| crystal | space group | system | expt. | functional | result |
|---|---|---|---|---|---|
| Ge2OF4 | Cc | - | - | r2SCAN+rVV10 | mean Bader basin volume V_Bader of Ge 13.6 Å3; mean Bader basin volume V_Bader of O 17.6 Å3; mean Bader basin volume V_Bader of F 16.6 Å3 |
| Mg2Y3Sc | #123 | -3% uniaxial strain along [100] | - | HSE06 hybrid DFT | V/N 28 Å3/atom |
| ZrSi5N8 | #216 | - | - | GFN1-xTB (tight binding) | calculated lowest direct bandgap 2.090 eV |
| TiRh2 | #12 | - | - | r2SCAN+SOC | mean density of states in a window of roughly ±0.4 eV centred on E_F 0.707 states/eV per atom |
| lanthanum(III) selenite (La2(SeO3)3) | #2 | - | La2(SeO3)3 (Pnma): volume = 15.13 Å³/atom (300 K, diffraction) | r2SCAN meta-GGA | V/N 16 Å3/atom |
| Zr3CoBi | #11 | (100)-oriented surface, 13.5 Å film | - | r2SCAN+rVV10 | mean density of states in a window of roughly ±0.2 eV centred on E_F 0.874 states/eV per atom |
| Ca3AlP3 | #62 | lanthanum incorporated on the calcium sublattice, site 4c at 0.07 0.25 0.1 | - | r2SCAN with HSE06 band edges | (1+/0) thermodynamic transition level above the valence band edge 1.54 eV; (1+/0) thermodynamic transition level below the conduction band edge 0.02 eV |
| RbCaFe2Br8 | P-1 | - | - | r2SCAN+U+rVV10 | ΔE_f -1.3 eV atom⁻¹ |
| Hf4Zn3Ga | #25 | - | - | r2SCAN meta-GGA | reflectivity for light of wavelength 450 nm 38 %; reflectivity for light of wavelength 550 nm 42 %; reflectivity for light of wavelength 633 nm 48 %; reflectivity for light of wavelength 650 nm 50 % |
| ScFe2Si2 | #139 | - | - | r2SCAN meta-GGA | main component V_zz of the EFG tensor at Si 0.33 ×10²¹ V/m²; Si-site field-gradient asymmetry parameter 0.00 |
| K5AuO2Br2 | #55 | - | - | HSE06 hybrid DFT | calculated direct band gap 3.43 eV; calculated energy gap including spin-orbit interaction 3.35 eV; calculated minimum vertical band gap in the presence of SOC 3.38 eV |
| half-Heusler TiNiPb | - | - | - | r2SCAN meta-GGA | ΔE_f -0.3 eV atom⁻¹ |